DFT results

PET-OMAD-S (machine-learned potential) predicts that ordered Cd₀.₅Hg₀.₅Te (P3m1, No. 156) has a volume per atom of 34.4 Å^3/atom.
PBEsol predicts that α-Zr₂N₂S has a volume per atom of 14.2 Å^3/atom. Experiment gives it a volume of 14.43 Å³/atom (diffraction).
PET-OMAD-S (machine-learned potential) predicts that BaMg2Sb2 (P-3m1) has a volume per atom of 31.6 Å^3/atom. When it is measured, the volume is 31.92 Å³/atom (diffraction).
GW (G0W0@PBE) predicts that AlBP₂ (R3m, No. 160) has a computed Eg^dir of 2.303 eV.
r2SCAN gives PbLuInS₄ (Pnma, No. 62) a computed smallest direct gap of 2.26 eV.
PBEsol gives ordered Ga₀.₅Al₀.₅P (P3m1, No. 156) a S-wave velocity of the polycrystalline material of 3.838 km s⁻¹ and a ΘD (elastic) of 466.3 K.
r2SCAN gives VWP₂ (P6₃/mmc, No. 194) a volume per atom of 13.9 Å^3/atom.
r2SCAN predicts that Nb₃SiC (Cmcm, No. 63) has a ρ of 7.35 g/cc, a decomposition energy ΔEd (compound minus competing phases) of -1 meV atom⁻¹, a cohesion energy of 7.03 eV atom⁻¹ and a DOS(EF) of 0.44 per eV per atom.
r2SCAN+rVV10 predicts that LiAgBr₂ (I4̄2d, No. 122) has an E_form of -1.04 eV atom⁻¹.
r2SCAN+rVV10 gives Sr2YH7 (Imm2) a volume per atom of 12.9 Å^3/atom.
LDA predicts that CsLaS₂ (R3̄m, No. 166) (remark: doubtful) has a mh* (harmonic average over directions) of 0.856 m_0.
PBEsol gives Hf₂Ge (I4/mcm, No. 140) (biaxially strained by +0.75% in the (001) plane) a volume per atom of 19.0 Å^3/atom.
r2SCAN predicts that MoIr2 (Immm) has a net magnetization of 0.00 μ_B/atom.
PBE predicts that MnTa2O6 (R3) has a ρ of 7.42 g/cc, a decomposition energy ΔEd (compound minus competing phases) of 35 meV atom⁻¹ and a cohesion energy of 6.82 eV atom⁻¹. Experimentally, MnTa2O6 (manganotantalite, Pbcn) has a density of 8.003 g/cm³ (given as specific gravity).
r2SCAN+D3(BJ)+SOC predicts that a two-dimensional (2D) nanosheet of ordered HfS₁.₅Se₀.₅ (Cm, No. 8) (3L) has a cleaving energy of 0.34 J/m^2.
r2SCAN+rVV10 gives As (R3m) a ρ of 5.49 g/cc, a decomposition energy ΔEd (compound minus competing phases) of 100 meV atom⁻¹, a cohesion energy of 2.96 eV atom⁻¹ and a DOS(EF) of 0.39 per eV per atom. As measured, As (R-3m) has a cohesive energy of 285.3 kJ/mol (0 K). As measured, As (grey, trigonal, R-3m) has a density of 5.73 g/cm³ (298 K).
PET-MAD-S 1.6+D3(BJ) (machine-learned potential) gives rhombohedral KNbO₃ (R3m, No. 160) (biaxially strained by -2.25% in the (0001) plane) an average lattice thermal conductivity at 300 K of 9.602 W/(m·K), a κL (⊥ c, 300 K) of 9.753 W/(m·K), a c-axis κ_lat at 300 K of 9.301 W/(m·K) and a Tr(κL)/3 at 300 K with zero isotopic mass variance of 9.661 W/(m·K). As measured, unstrained KNbO3 (orthorhombic, Amm2) has a thermal conductivity of 4 W/(m K).
WC predicts that a neutral Pd interstitial in L12 LaPd3 (Pm-3m) (32-atom cell, Pd-rich) (remark: doubtful: it includes the strain energy of another functional's geometry) has a ΔEf of -0.83 eV.
r2SCAN predicts that MgPt (P2₁3, No. 198) has a net magnetization of 0.00 μ_B/atom.
PBEsol predicts that half-Heusler ScNiSb (uniaxial strain ∥ [001]: +2.4%) (remark: without LO-TO splitting) has a highest Γ-point phonon frequency of 248 1/cm.
PBEsol predicts that cubic K₃Sb has a lattice constant a of 8.398 angstrom, a ρ of 2.681 g/cc and a mean distance to the closest neighbouring atom of 3.636 angstrom. Experiment gives it a = 8.493 Å (powder) and a density of 2.59 g/cm³ (cubic, X-ray density).
AM05 gives K₂CuFeH₆ (P4/mmm, No. 123) a DOS near EF (about ±0.2 eV) of 0.464 states/eV per atom, a spin polarization near the Fermi level of -80.08 % and a largest atomic spin magnetic moment of 1.982 μ_B.
r2SCAN+rVV10 predicts that PbICl (Pnma, No. 62) has an electron density-of-states effective mass of 1.39 m_0, a lightest principal electron mass of 0.36 m_0, a maximum directional electron effective mass of 0.65 m_0, an interband spacing to the next-higher band at the electron band edge of 0.31 eV, a hole density-of-states effective mass of 3.96 m_0 and a mh* along the lightest direction of 1.36 m_0.
r2SCAN gives Ba₃Ge₂C₆H₃ (P3m1, No. 156) a net magnetization of 0.00 μ_B/atom.
PBE gives the (111) surface of rock-salt HgTe (Fm-3m) (remark: perhaps lowered by a distortion) a γ_surf of 0.13 J/m^2.
r2SCAN gives hexagonal TaB₂ an elastic tensor component C13 of 213.4 GPa, an elastic tensor component C33 of 458.5 GPa, an elastic tensor component C44 of 226.6 GPa, a direction-averaged Drude plasma frequency of 9.265 eV, an ωp (basal plane) of 9.152 eV and an unscreened plasma frequency along c of 9.486 eV.
r2SCAN predicts that Li₂MgTiO₄ (Pmn2₁, No. 31) has a volume per atom of 11.1 Å^3/atom.
Boltzmann equation in PET-MAD (on a structure that the potential relaxed and DFT didn't) predicts that ThGeO₄ (I4₁/amd, No. 141) (temperature: 300) has a phonon mean-free-path at a normalised accumulated thermal conductivity of 0.5 at 300 K (Peierls–Boltzmann equation, ML interatomic potential) of 48.0 nm.
PBE0@PBE gives MgZnO2 (P-4m2) (+2% biaxial strain in the (100) plane, other dimensions held) a computed Eg^dir of 4.277 eV. As measured, MgZnO2 (alloy, P63mc) has a band gap of 4.5 eV (film).
r2SCAN predicts that wurtzite ZnS (P63mc) has a ρ of 4.13 g/cc, a decomposition energy ΔEd (compound minus competing phases) of -598 meV atom⁻¹ and a cohesion energy of 3.18 eV atom⁻¹. Experimentally, ZnS (P63mc) has a density of 4.09 g/cm³ (wurtzite 2H, X-ray density). Experimentally, ZnS (phase not stated) has a cohesive energy of 3.16 eV per atom.
r2SCAN+rVV10 predicts that CsTeO₃ (R3m, No. 160) has an E_form of -1.29 eV atom⁻¹.
SCAN predicts that MgGeN2 (P3m1) has a volume per atom of 11.9 Å^3/atom.